Computed values

hexagonal La2O3 in P-3m1, temperature: 300 | Boltzmann equation in PET-MAD (on a structure that the potential relaxed and DFT didn't) | mean LTC at 300 K (phonon Boltzmann equation, machine-learned force field) 3.30 W m-1 K-1 | largest principal value of the lattice thermal conductivity tensor at 300 K (machine learning interatomic potential, phonon BTE) 3.50 W m-1 K-1 | lattice contribution to the thermal conductivity at 300 K, minimized over direction (Boltzmann equation, ML interatomic potential) 3.00 W m-1 K-1 | ratio of κ$_{L}$ along the most conductive direction to that along the least conductive at 300 K (Boltzmann transport, ML interatomic potential) 1.16 | mean lattice contribution to the thermal conductivity at 300 K with all elements monoisotopic (Boltzmann equation, machine-learnt potential) 3.30 W m-1 K-1 | MLIP-predicted mean relative line width of the phonon modes at 300 K from the Peierls-Boltzmann equation 4.4 %
indium in I4/mmm, +1.5% biaxial strain in the (001) plane, other dimensions held | LDA | product of resistivity and electron mean free path in the ab plane 7.183 10⁻¹⁶ Ω m² | ρλ figure of merit for c-axis transport 7.667 10⁻¹⁶ Ω m²
ordered Na$_{0.5}$Li$_{1.5}$Te in Pn-3m | PBEsol | formation energy per atom -0.94 eV atom⁻¹
SnReSe$_{4}$ in P-6m2, on the lattice of SnReS4 | PBEsol | N(E) within ~0.2 eV of E$_{F}$ 0.680 states/eV per atom
Zr$_{6}$FeNi$_{2}$ in I4/mcm | PBE | net magnetization 0.00 μ_B/atom
CdTe containing 10^20.7 Ag atoms/cm³, grown at 300 °C and anion richness 1 (0 = anion-poor, 1 = anion-rich) | r2SCAN (remark: in holes, at the solubility limit) | log₁₀(doping limit/cm⁻³) 19.04
Ca$_{3}$Ir(CN)$_{3}$ in P6$_{3}$/m, temperature: 300 | r2SCAN | largest eigenvalue of κ$_{lat}$ (r2SCAN, phonon BTE, T = 300 K) 3.38 W m-1 K-1 | lattice contribution to the thermal conductivity along the least conducting axis at 300 K, calculated by solving the BTE with the r²SCAN functional 1.69 W m-1 K-1 | ratio of largest to smallest principal lattice thermal conductivity at 300 K from the phonon Boltzmann equation at the r²SCAN level 2.00 | isotope-pure κ$_{ph}$ at T = 300 K, averaged over directions (BTE, r2SCAN) 2.27 W m-1 K-1 | mode-averaged phonon linewidth normalized by frequency at 300 K with the r2SCAN meta-GGA 3.5 % | proportion of the phonon thermal conductivity due to interband tunnelling at 300 K in r2SCAN 11 %
BaCa$_{3}$Zr$_{4}$O$_{12}$ in Im-3 | r2SCAN | ρ$_{calc}$ 5.01 g/cc | crystal binding energy relative to isolated atoms 6.83 eV atom⁻¹
L12 LaPb$_{3}$ (111) | PBE | work function φ 3.57 eV
NaLiBa$_{2}$F$_{6}$ in Fm-3m | r2SCAN | formation energy per atom -3.70 eV atom⁻¹
SrMn$_{6}$O$_{12}$F in P1 | r2SCAN | formation energy per atom -2.17 eV atom⁻¹
2H-BaNiO3 in P63/mmc | two-component LDA | bulk positron lifetime 155 ps
fluorite-type cobalt disilicide in Fm-3m, +1.5% uniaxial strain along [001] | PET-MAD-S 1.6 (machine-learned potential) | volume per atom 12.5 Å^3/atom [measured: unstrained CoSi2 (Fm-3m): volume 12.87 Å³/atom (diffraction)]
KMnCrSe$_{2}$ in P3m1 | r2SCAN | calculated direct gap E$_{g}$^dir 0.12 eV
zirconia in P4$_{2}$/nmc, at 2.5 GPa | PBEsol | volume per atom 10.9 Å^3/atom [measured: ZrO2 (P42/nmc) at ambient pressure: volume 11.16 Å³/atom (diffraction)]
Mn2Ni4InSn in P4mm | r2SCAN | ρ$_{calc}$ 8.68 g/cc | E$_{compound}$ − E$_{competing}$ phases 113 meV/atom | crystal binding energy relative to isolated atoms 3.98 eV atom⁻¹ | total DOS at the Fermi energy 0.49 per eV per atom
PbBeGeO$_{4}$ in I-4 | PBEsol, of the electrons alone, at long wavelengths | index of refraction (n) 2.073 | optical birefringence 0.033
ScNi in Pm-3m | phonons alone in r2SCAN, at 300 K | electron mean free path λ at 300 K (r2SCAN) 8.9 nm
SnGeO$_{3}$ in R-3, start: r²SCAN | GW (G₀W₀@r2SCAN) | calculated energy gap 4.05 eV
SrMg$_{6}$Cd$_{2}$ (113) in P4/mmm | r2SCAN | work function φ 3.53 eV
arsenic trisulfide in P6$_{3}$cm | vdW-DF-cx | exfoliation energy (E$_{exf}$) 20.9 meV/Å²
KVWBr6 in P3 | r2SCAN+U+rVV10 | volume per atom 32.3 Å^3/atom
monoclinic Y2O3 in C2/m | r2SCAN | ρ$_{calc}$ 5.45 g/cc | E$_{compound}$ − E$_{competing}$ phases 34 meV/atom | crystal binding energy relative to isolated atoms 7.19 eV atom⁻¹ [measured: density 5.43 g/cm³ (monoclinic); Y2O3 (cubic, Ia-3): cohesive energy 7.27 eV per atom (atomization enthalpy at 298 K, thermochemical cycle)]
L21 Co$_{2}$MnGa, Mn$_{\mathrm{Ga}}$[0], 32-atom cell | PBEsol | N(E) within ~0.4 eV of E$_{F}$ 0.686 states/eV per atom | spin polarisation in the vicinity of the Fermi level 57.67 % | total spin moment per cell 36.25 μB | largest local magnetic moment (spin contribution) 2.889 μB
ordered Mg$_{0.5}$Zn$_{0.5}$Se in P3m1, +2% biaxial strain in the (0001) plane, other dimensions held | HSE06@PBE | calculated energy gap 2.45 eV
HfNi$_{6}$Ge$_{3}$Si$_{3}$ in P-6m2, -2.25% biaxial strain in the (0001) plane | r2SCAN | N(E) within ~0.4 eV of E$_{F}$ 0.551 states/eV per atom
LiI in P63mc | r2SCAN+rVV10 | maximum electromechanical coupling coefficient k_t² 3.4 % | maximum longitudinal piezoelectric coefficient d$_{33}$ 14.6 pC/N | maximum longitudinal piezoelectric constant e$_{33}$ 0.20 C m⁻² | maximum e$_{31}$,f 0.21 C m⁻² | maximum piezoelectric voltage constant g$_{33}$ 302.0 mV m/N | highest thin-film figure of merit for energy harvesting (e31,f²/ε) 0.9 GPa
HfZr$_{2}$TiO$_{8}$ in Pm, -3% biaxial strain in the (001) plane | SevenNet-l3i5+D3(BJ) (machine-learned potential) | volume per atom 19.3 Å^3/atom
tetradymite (Bi2Te2S) in R-3m | HSE06 | calculated direct gap E$_{g}$,dir 0.725 eV [measured: band gap 0.22 eV (polycrystal, from the Seebeck coefficient against temperature)]
PdPb2 in I4/mcm | r2SCAN+rVV10 | ρ$_{calc}$ 12.45 g/cc | E$_{compound}$ − E$_{competing}$ phases -11 meV/atom | crystal binding energy relative to isolated atoms 3.78 eV atom⁻¹ | total DOS at the Fermi energy 0.49 per eV per atom
K$_{2}$AlInTe$_{4}$ in I-42m | PET-OMAD-S (machine-learned potential) | isotropic shear modulus μ (Hill approximation) 12.32 GPa | Young's modulus (Voigt–Reuss–Hill average) 30.41 GPa | frequency of the highest optical mode at Γ in the computed cell 293.1 1/cm | energy relative to the composition-weighted average of KInTe$_{2}$ and KAlTe$_{2}$ in their I4/mcm forms 2.908 meV/atom | Poisson's ratio ν$_{H}$ in the Hill approximation 0.235 | longitudinal sound velocity v$_{l}$ (polycrystalline) 2.747 km s⁻¹
hexagonal La2O2S in P-3m1, +2.4% biaxial strain in the (0001) plane, other dimensions held | PBE+D3(BJ) | calculated direct gap E$_{g}$,dir 3.401 eV